Calculated properties

When C2 Ta1 Zr1 (space group P4/mmm) is calculated with DFT (r2SCAN), the unscreened plasma energy of free electrons is 6.49 eV, the least unscreened plasma energy over polarisations is 6.39 eV, the lowest plasmon is 22.06 eV, the sunlight absorbed by an opaque piece is 45 %, the daylight through a 10 nm film is 55 % and the width of hyperbolic range is 0.00 eV.
We ran r2SCAN+rVV10 shifted to the HSE06 gap on F6 O2 Sb1 V1 (space group P1̄) and found that its refractive index at 589 nm (at 35° from a) is 1.72, its refractive index at 589 nm (at 43° from b) is 1.76 and its refractive index at 589 nm (at 50° from b) is 1.85.
When Ge1 N5 Nb1 Y2 (space group Cmc2₁) is calculated with DFT (r2SCAN), the field gradient Vzz (Ge) is 9.57 ×10²¹ V/m², the field gradient's asymmetry (Ge) is 0.01, the quadrupole coupling size (Ge) is 45.4 MHz, the highest NQR line (Ge) is 7.56 MHz, the field gradient Vzz (Nb) is 4.03 ×10²¹ V/m² and the field gradient's asymmetry (Nb) is 0.64.
When spinel ZnCr2S4 (space group Fd-3m) (at 600 K) is calculated with DFT (r2SCAN), the lattice thermal conductivity is 10 W/(m K), the isotopically pure lattice thermal conductivity is 10 W/(m K), the lattice thermal conductivity in 100 nm grains is 5.3 W/(m K), the lattice thermal diffusivity is 4.4 mm²/s, the isochoric heat capacity is 2.24 MJ/(m³ K) and the heat capacity weighted anharmonic linewidth percent of frequency is 1.4.
When F5 Nb2 (space group Im3̄m) is calculated with DFT (r2SCAN), the other spins edge below the valence band top is 1.10 eV and the other spins edge above the conduction band bottom is 0.91 eV.
We ran DFT (r2SCAN) on Ag3 O8 P2 Rh1 (space group C2/m) and found that its distance to the next valence band is 0.42 eV.
We ran DFT (r2SCAN) on Al1 In2 Ir2 Pd1 Zr3 (space group Amm2) and found that its bulk modulus is 148 GPa.
We ran DFT (r2SCAN) on Al1 Ge1 O3 (space group P3̄1m) and found that its shear modulus is 77 GPa and its Young's modulus is 197 GPa.
When Fe3Mo3Ge2 (space group R32) is calculated with PBEsol+DMFT, the largest lasting moment of a d shell in the paramagnet is 0.871 μB, the largest instantaneous moment of a d shell is 2.003 μB and the mass enhancement of the quasiparticles is 1.868.
When K2 O4 Tl1 V1 (space group Pmmn) is calculated with DFT (r2SCAN), the electrons per atom (filled shells, K 3p) is 6.0, the band centre from the valence band top (filled shells, K 3p) is -11.96 eV, the electrons per atom (filled shells, Tl 6s) is 1.7, the band centre from the valence band top (filled shells, Tl 6s) is -3.01 eV, the electrons per atom (filled shells, Tl 6p) is 0.7 and the band centre from the valence band top (filled shells, Tl 6p) is -2.10 eV.
We ran hybrid DFT (HSE06) on Rb2MnSbF6 (space group I4/mmm) and found that its sizes of the largest moments within atomic spheres (Mn) is 4.16 μB and its sizes of the largest moments within atomic spheres (Sb) is 0.17 μB.
We ran DFT (PBEsol) on Fe4O5 (space group Cmcm) and found that its elastic constant C33 is 253 GPa, its elastic constant C44 is 61.8 GPa and its elastic constant C66 is 69.3 GPa.
When the (101̄1) face of P2 Sr1 Zn2 (space group P3̄m1) (outermost layer Zn, subsurface P, from the bulk band edges) is calculated with hybrid DFT (HSE06), the surface ionization energy is 3.91 eV. In experiments on P2 Sr1 Zn2 (P-3m1), the surface ionisation energy is 5 eV (powder, photoelectron yield spectroscopy).
When barium fluoroberyllate (BaBeF₄) (space group Pnma) is calculated with r2SCAN+SOC, the valence spin splitting is 0.00 meV, the valence spin splitting coefficient α is 0.00 eV Å, the conduction spin splitting is 0.00 meV and the conduction spin splitting coefficient α is 0.00 eV Å.
We ran DFT (r2SCAN) on Ba2 O6 Pu1 Ta1 (space group C2/m) and found that its energy of formation is -3.32 eV per atom.
We ran PET-MAD-S 1.6+D3(BJ) (machine-learned potential) on Al3 Ga2 In1 Sb6 (space group R3) and found that its shear modulus (Hill average) is 26.82 GPa, its Young's modulus (Hill average) is 68.36 GPa, its elastic constant C11 is 89.92 GPa, its elastic constant C12 is 36.30 GPa, its elastic constant C13 is 24.38 GPa and its elastic constant C33 is 104.5 GPa.
We ran r2SCAN+rVV10 with HSE06 band edges on IrF₃(101̄4) grown on Lu₂Sn₂O₇(110) and found that its valence offset (film less substrate) is 1.31 eV and its conduction offset (film less substrate) is 0.09 eV.
We ran r2SCAN+U on Co5 O28 P8 (space group P1̄) and found that its mean Bader basin volume (Co) is 8.8 Å³, its mean Bader basin volume (P) is 2.8 Å³ and its mean Bader basin volume (O) is 15.5 Å³.
When MgInF5 (space group C2/c) is calculated with DFT (r2SCAN) (remark: without LO-TO splitting), the top optical phonon is 595 cm⁻¹.
When the (110) surface of MnSn4Te5 (space group I4) (ending in Sn over Te, from the bulk band edges) is calculated with hybrid DFT (HSE06), the surface electron affinity is 3.84 eV.
When Zr3Cu4Ge2 (space group P-62m) is calculated with DFT (r2SCAN) (remark: doubtful), the resistivity at 300 K is 78.9 μΩ cm.
When Al1 Cl1 Se1 (space group P1̄) is calculated with DFT (LDA), the highest zone-centre vibration of the computed cell is 544.2 cm⁻¹.
When Lu₃Si₅ in contact with GaN(101̄0) is calculated with r2SCAN with HSE06 band edges (remark: this method failed its lab check), the electron barrier is 1.44 eV and the hole barrier is 1.71 eV.
When C₁₄H₁₄NiO₁₆ (space group P1̄) is calculated with OFR2 (remark: doubtful), the hole mass (harmonic mean over directions) is 9.052 m_e.
When Na5 Np1 O6 (space group C2/m) is calculated with r2SCAN+SOC (remark: The undoped crystal's own electrons and holes change the coefficient by 10 μV/K or more up to 10¹⁹ per cm³ at 900 K, and the second set's often at heavier doping and lower temperature too. Those values hang on the gap, and on giving electrons and holes the same relaxation time. r2SCAN usually makes a gap too narrow. HSE06 gives these bands a gap of 2.94 eV; The holes are so heavy that they may hop rather than move in bands, which the calculation assumes), the undoped Seebeck coefficient (600 K) is 1077 μV/K and the undoped Seebeck coefficient (900 K) is 747 μV/K.
When Eu2 I3 Sb1 Sr1 (space group P4/mmm) is calculated with r2SCAN+rVV10, the electrons per atom (filled shells, Eu 5d) is 1.4, the electrons per atom (filled shells, Eu 4f) is 7.0, the band centre from the Fermi level (filled shells, Eu 4f) is -0.36 eV, the electrons per atom (filled shells, Sb 5s) is 1.6, the band centre from the Fermi level (filled shells, Sb 5s) is -8.85 eV and the electrons per atom (filled shells, Sb 5p) is 4.3.
We ran hybrid DFT (HSE06) on SrMn2As2 (space group P-3m1) (on the lattice of SrMn2P2) (remark: doubtful: it relaxed to a cell whose proportions differ from the given one's by over 8%) and found that its density of states within about 0.2 eV of the Fermi level is 0.057 states/eV per atom, its spin polarisation near the Fermi level is -30.07 % and its largest spin moment on one atom is 4.540 μB. Experiment gives unstrained SrMn2As2 (trigonal CaAl2Si2-type, P-3m1) an ordered moment of 3.6 μB (for Mn, neutron diffraction).
We ran hybrid DFT (HSE06) on Ba1 Cd2 Pt2 (space group I4/mmm) (pressure: 3 GPa) and found that its volume is 23.1 Å³ per atom.
We ran DFT (r2SCAN) on Ag1 Mg1 Rb1 Te2 (space group I4̄m2) (remark: doubtful) and found that its hole mass (harmonic mean over directions) is 0.897 m_e.
When B2 Mn4 O25 S6 (space group P3̄) is calculated with r2SCAN+U, the nearest neighbours (B–O) is 1.35 Å, the nearest neighbours (S–O) is 1.46 Å and the nearest neighbours (Mn–O) is 2.11 Å.
When Pd2 Sc2 Y1 (space group P4/mbm) is calculated with DFT (r2SCAN), the electrons per atom (filled shells, Y 4d) is 2.2, the band centre from the Fermi level (filled shells, Y 4d) is -1.83 eV, the electrons per atom (filled shells, Sc 3d) is 1.7, the band centre from the Fermi level (filled shells, Sc 3d) is -1.94 eV, the electrons per atom (filled shells, Pd 4d) is 9.3 and the band centre from the Fermi level (filled shells, Pd 4d) is -3.65 eV.
When Cs1 Ga3 (space group I4̄m2) is calculated with r2SCAN+SOC (remark: The undoped crystal's own electrons and holes change the coefficient by 10 μV/K or more up to 10¹⁹ per cm³ at 600 K and up to 10²⁰ at 900 K, and the second set's often at heavier doping and lower temperature too. Those values hang on the gap, and on giving electrons and holes the same relaxation time. r2SCAN usually makes a gap too narrow. HSE06 gives these bands a gap of 0.43 eV), the undoped Seebeck coefficient (a, 300 K) is 84 μV/K, the undoped Seebeck coefficient (a, 600 K) is 88 μV/K, the undoped Seebeck coefficient (a, 900 K) is 64 μV/K, the undoped Seebeck coefficient (c, 300 K) is -210 μV/K, the undoped Seebeck coefficient (c, 600 K) is -160 μV/K and the undoped Seebeck coefficient (c, 900 K) is -156 μV/K.